Simulation summary

Q: What does DFT-r2SCAN give for MnPSe3 in R-3?
A: The magnetisation μ0M in r2SCAN is 0.00 T.

Experimentally, Ru (P63/mmc) has a volume of 13.57 Å³/atom (diffraction).
Task: estimate the DFT (LDA) result for Ru.
Answer: volume 13.1 Å³/atom

Q: What does DFT-PBEsol give for rock-salt SeY (remark: doubtful)?
A: The resistivity at 300 K is 30.1 μΩ cm.

In experiments on unstrained Sr3NSb (Pm-3m), the band gap is 1.15 eV (powder, diffuse reflectance).
Q: What does HSE06@PBE give for antiperovskite Sr3NSb in Pm-3m (on the lattice of Sr3NBi)?
A: The calculated smallest direct gap is 1.201 eV.

Q: What does r2SCAN+rVV10 with independent particles and HSE06's gap, where absorption reaches 1 per μm give for AsBrHg3Se4 in P6_3mc (remark: by direct transitions alone, 0.28 eV above the indirect gap)?
A: The photon energy at which absorption reaches 1 per μm is 2.19 eV.

Task: estimate the PBE0@PBE result for Ge3Si2Sn (100) in I-4m2 (H-passivated thin film, t = 4.0 Å).
Answer: surface electron affinity 2.56 eV

Q: What does DFT-r2SCAN give for CsCl-type RhSm?
A: The formation energy is -0.77 eV/atom.

Q: What does DFT-r2SCAN give for Bi2Cu7S7 in Cm?
A: The volume is 18.9 Å³/atom.